First-principles data

monoclinic CsGeF3 in P2_1/m by r²SCAN -> cell volume per atom 23 Å^3/atom
Ta2MoN3 in P-6m2 by LDA -> cell volume per atom 10 Å^3/atom
rhombohedral NaGeBr3 in R-3 by r²SCAN -> cell volume per atom 32 Å^3/atom
monoclinic NaInS2 in P2/m by r²SCAN+rVV10 -> cell volume per atom 20 Å^3/atom [lab value: NaInS2 (R-3m): volume = 20.76 Å³/atom (diffraction)]
BaCd2As2 in I4/mmm by r²SCAN+rVV10 -> cell volume per atom 26 Å^3/atom
monoclinic Pb4Bi2O7 in C2/m by r²SCAN+rVV10 -> cell volume per atom 19 Å^3/atom
orthorhombic LiTaNb in Cmme by r²SCAN -> cell volume per atom 19 Å^3/atom
B2 TiRu, (001) in-plane biaxial strain of +1% by GGA-PBE -> cell volume per atom 15 Å^3/atom [lab value: unstrained TiRu (Pm-3m): volume = 14.47 Å³/atom (diffraction)]
tetragonal Ag6O(AsO4)2 in I4/mmm by r²SCAN -> cell volume per atom 14 Å^3/atom
triclinic Na2Gd3F11 in P1 by GGA-PBE -> cell volume per atom 14 Å^3/atom
tetragonal PbHg2F6 in I4/mmm by r²SCAN -> cell volume per atom 15 Å^3/atom
orthorhombic ScRuSb in Pnma by GGA-PBE -> cell volume per atom 19 Å^3/atom
Pb3Ge2Te5 in R-3m, +2% biaxial strain in the (10-10) plane by GGA-PBEsol -> cell volume per atom 31 Å^3/atom
trigonal TaAlN2 in P3m1 by MACE-MPA-0 (machine-learned potential) -> cell volume per atom 12 Å^3/atom
zinc-blende GaP in F-43m, +1.2% biaxial strain in the (001) plane by GGA-PBEsol -> cell volume per atom 20 Å^3/atom [lab value: unstrained GaP (F-43m): volume = 20.24 Å³/atom (diffraction)]
hexagonal TiBeB in P6_3/mmc, ISPIN = 1 by r²SCAN -> cell volume per atom 10 Å^3/atom
hexagonal Sc6SnB10 in P-6m2, ISPIN = 1 by GGA-PBE -> cell volume per atom 11 Å^3/atom
hexagonal YRu3B2 in P6/mmm by PET-OMAD-S (machine-learned potential) -> cell volume per atom 13 Å^3/atom [lab value: volume = 13.13 Å³/atom (diffraction)]
orthorhombic LiAu3S2 in Cccm by r²SCAN+rVV10 -> cell volume per atom 22 Å^3/atom
ZnZr(BO3)2 in R-3 by GGA-PBE -> cell volume per atom 10 Å^3/atom
rhombohedral cesium hexafluorotantalate(V) in R-3 by r²SCAN -> cell volume per atom 18 Å^3/atom
zinc telluride, +1% [111] uniaxial strain by PET-MAD-S 1.6 (machine-learned potential) -> cell volume per atom 29 Å^3/atom [lab value: unstrained ZnTe (F-43m): volume = 28.22 Å³/atom (diffraction)]
orthorhombic LiCdIn in Pmma by r²SCAN -> cell volume per atom 21 Å^3/atom
tetragonal CaMnAs in P4/nmm by GGA-PBE -> cell volume per atom 20 Å^3/atom